DFT results

When orthorhombic TaCuRb₂Te₄ in Fddd is calculated with r2SCAN+rVV10, the E_f is -0.74 eV/atom. We ran N12 on rhombohedral Cd₄SnSe₄Te in R3m (remark: doubtful: it includes the strain energy of another functional's geometry) and found that its E_f is -0.35 eV/atom. We ran r2SCAN on Zn2InSbO6 in C2/c and found that its E_f is -1.60 eV/atom. We ran rVV10 on C15 Zn₂Zr and found that its E_f is -0.29 eV/atom. In the lab, it shows a formation enthalpy of -148 kJ/mol, or -0.512 eV/atom (298 K). When tetragonal TiCuP₂ in P4/nmm is calculated with HSE06 (remark: doubtful: it includes the strain energy of another functional's geometry), the E_f is -0.67 eV/atom. We ran r2SCAN on La5CoRh in P21/m and found that its E_f is -0.24 eV/atom. We ran PET-OMat-S (machine-learned potential) on tetragonal Mo₂W₂RuTa in I4/mmm and found that its E_f is 0.05 eV/atom. We ran r2SCAN on monoclinic Ga₄Pd₇Y₃ in C2/m and found that its E_f is -0.89 eV/atom. We ran r2SCAN on monoclinic La₃Si₃Sb in P2/m and found that its E_f is -0.90 eV/atom. We ran PBEsol on Cr2Ru5Ir in I4/mmm (remark: not the ground state; doubtful) and found that its E_f is 0.03 eV/atom. When tetragonal Rh₈Mo in I4/mmm is calculated with SCAN (remark: doubtful: it includes the strain energy of another functional's geometry), the E_f is -0.14 eV/atom. When rhombohedral Zr₂CO in R3̄m is calculated with SevenNet-0 (machine-learned potential), the E_f is -1.77 eV/atom. When rhombohedral Na₃K₃GeI₈ in R3̄m is calculated with r2SCAN+rVV10, the E_f is -1.31 eV/atom. We ran PET-MAD-S 1.6 (machine-learned potential) on rhombohedral Ca₃BaLiB₃N₆ in R3̄m and found that its E_f is -1.34 eV/atom. We ran PET-OMAD-S (machine-learned potential) on Ba2AgAu4Bi3 in P-4m2 and found that its E_f is -0.45 eV/atom. We ran r2SCAN on triclinic TiMg₃O₅ in P1̄ and found that its E_f is -3.09 eV/atom. We ran AM05 on orthorhombic Ni₅Ti in Cmmm (remark: doubtful: it includes the strain energy of another functional's geometry) and found that its E_f is -0.31 eV/atom. We ran PET-OMat-S (machine-learned potential) on monoclinic AlScCdS₂Te₂ in C2 and found that its E_f is -0.89 eV/atom. We ran SCAN on tetragonal Ti₂SiPTe₂ in P4̄m2 (remark: doubtful: it includes the strain energy of another functional's geometry) and found that its E_f is -0.75 eV/atom. We ran r2SCAN on monoclinic Ga₄Cu₂Sr₃ in C2/m and found that its E_f is -0.39 eV/atom. We ran r2SCAN on cubic Tc₂Zr₃Mg in Fd3̄m and found that its E_f is -0.08 eV/atom. When monoclinic ZnK₄OS₂ in P2₁/c is calculated with HSE06, the E_f is -1.16 eV/atom. When orthorhombic Mo₅Zr in Cmmm is calculated with HSE06, the E_f is 0.00 eV/atom. When tetragonal TlKSe₂ in I4/mcm is calculated with PBEsol, the E_f is -0.64 eV/atom. We ran r2SCAN on rhombohedral Ta₂TiSi₂N₆ in R3̄m and found that its E_f is -1.38 eV/atom. When Hg3STe2 in Imm2 is calculated with r2SCAN+rVV10, the E_f is -0.17 eV/atom. We ran r2SCAN on rhombohedral SbRhF₆ in R3̄ (remark: doubtful: it relaxed to a cell whose proportions differ from the given one's by over 8%) and found that its E_f is -2.09 eV/atom. We ran r2SCAN on monoclinic TaYbF₇ in P2₁/m and found that its E_f is -3.74 eV/atom. When tetragonal RuLa₃N₅ in I4/mcm is calculated with r2SCAN+rVV10, the E_f is -1.07 eV/atom. We ran r2SCAN on hexagonal Cr₆C₅N in P6̄2m and found that its E_f is -0.05 eV/atom. When cubic In₃TlP₄ in P4̄3m is calculated with r2SCAN+rVV10, the E_f is -0.22 eV/atom. We ran r2SCAN+U on MgO in Fm-3m and found that its E_f is -3.05 eV/atom. In experiments on it, the formation enthalpy is -601.7 kJ/mol (298 K, Kubaschewski thermochemical tables).